Calculated properties

Q: What does r²SCAN give for HfGaSb in I4/mmm?
A: The volume is 20.9 Å³/atom.

Task: estimate the r²SCAN result for tetragonal ReSi2.
Answer: volume 13.0 Å³/atom
In experiments on it, the volume is 12.58 Å³/atom (diffraction).

Task: estimate the r2SCAN+rVV10 result for Lu2Se3 in P2_1/m.
Answer: volume 24.5 Å³/atom

Q: What does GGA-PBE give for fcc Ag?
A: The volume is 17.9 Å³/atom.
Experimentally, it has a volume of 16.87 Å³/atom (diffraction).

Task: estimate the GGA-PBEsol result for ordered Sn0.5Ge0.5 in F-43m.
Answer: volume 28.6 Å³/atom

Q: What does r2SCAN+D4 give for CdSb2S3Br2 in C2/m?
A: The volume is 26.7 Å³/atom.

Task: estimate the PW91 result for TiNbO4 in Cmmm.
Answer: volume 11.3 Å³/atom

Task: estimate the r²SCAN result for YIn2N3 in Cmc2_1.
Answer: volume 16.4 Å³/atom

Task: estimate the r²SCAN result for ordered K0.25Li0.75I in I-42m.
Answer: volume 35.2 Å³/atom

Task: estimate the r²SCAN result for K4BaP2 in R-3m.
Answer: volume 33.1 Å³/atom

Task: estimate the PBEsol+D3(BJ) result for zinc-blende BP in F-43m.
Answer: volume 11.3 Å³/atom
Experiment gives it a volume of 11.68 Å³/atom (diffraction).

Q: What does PET-OMAD-S (machine-learned potential) give for ordered Cd0.5Zn0.5S in R3m?
A: The volume is 21.9 Å³/atom.